compound  symmetry  experiment  method  result
C10H34N4Na2O22P4  P-1  a = 6.666, b = 6.676, c = 15.571 Å (193 K, X-ray diffraction, on the paper's own axes)  r2SCAN+D3(BJ)  b lattice parameter 6.614 Å; cell parameter along the c axis 15.40 Å; density 1.849 g/cm^3; mean nearest-neighbor separation 1.150 Å
AgC₂N₃  Cmcm, No. 63  -  r²SCAN  b lattice parameter 6.050 Å; cell parameter along the c axis 16.10 Å; density 3.358 g/cm^3; mean nearest-neighbor separation 1.333 Å; min. Ag–1NN distance 2.050 Å; d_max from Ag to its first coordination shell 2.050 Å